compound & space group & case & functional & volume per atom [Å³ per atom] & experiment \\
\hline
FeV(PO4)2 & P1 & - & r2SCAN+U & 12.0 & - \\
orthorhombic TaRuNiCu & #47 & biaxial ε$_{∥}$ = -2.4%, (001) plane & HISS & 12.7 & - \\
C5H11NO2 & P21/c & at 2 GPa & HSE06+D3(BJ) & 7.4 & C5H11NO2 (P21/c) at ambient pressure: volume = 8.79 Å³/atom (100 K, diffraction) \\
rhombohedral ordered PbS$_{0.375}$Se$_{0.5}$Te$_{0.125}$ & #160 & - & r2SCAN meta-GGA & 29.0 & - \\
V4GeC2 & R-3m & - & r2SCAN meta-GGA & 11.5 & - \\
Ba5O4Te & Cmcm & - & r2SCAN meta-GGA & 26.6 & - \\
orthorhombic La$_{3}$GeSe$_{2}$ & #71 & - & r2SCAN+rVV10 & 29.1 & - \\
trigonal MgAl$_{2}$SnO$_{6}$ & #164 & 6 GPa & SCAN+rVV10 & 10.4 & - \\